First-principles data

compound  symmetry  system  functional  remark  electronic heat capacity coefficient γ [mJ/(mol K²)]  experiment
IrCuO$_{3}$  C2/m, No. 12  -  PBEsol+DMFT  -  15.350  -
molybdenum phosphide (MoP)  P-6m2, No. 187  +3% (11-20) biaxial strain  PBEsol+DMFT  -  2.136  MoP (P-6m2): Sommerfeld coefficient 2.38 mJ/(mol K²) (from the heat capacity, on a single crystal)
(100)-oriented ZrTiPd surface  I4mm, No. 107  7.9 Å thick layer  PBEsol+DMFT  -  8.109  -
Cu$_{9}$Co$_{2}$Sb  P-3m1, No. 164  -  PBEsol+DMFT  not the ground state  73.85  -